Simulation summary

* NbNa₂SbO₆ [R3]: r²SCAN mean atomic volume 12.9 Å³ per atom
* lithium selenogallate [Pna2₁]: RPBE mean atomic volume 25.2 Å³ per atom; vs expt.: volume 22.98 Å³/atom (diffraction)
* Cd₂GeSe₄ [I4̄]: HSE mean atomic volume 27.4 Å³ per atom
* Sn₃S₅ [Cmcm]: r2SCAN+rVV10 mean atomic volume 22.7 Å³ per atom
* HfAl₆MgSr₆O₁₈ [R3̄]: r²SCAN mean atomic volume 14.2 Å³ per atom
* ZnLiCsCl₄ [P2₁/m]: r2SCAN+rVV10 mean atomic volume 26.2 Å³ per atom
* CrKCl₂F [P4/mmm]: r2SCAN+U mean atomic volume 21.0 Å³ per atom
* Pd₆CeLa [P4/mmm]: r²SCAN mean atomic volume 18.1 Å³ per atom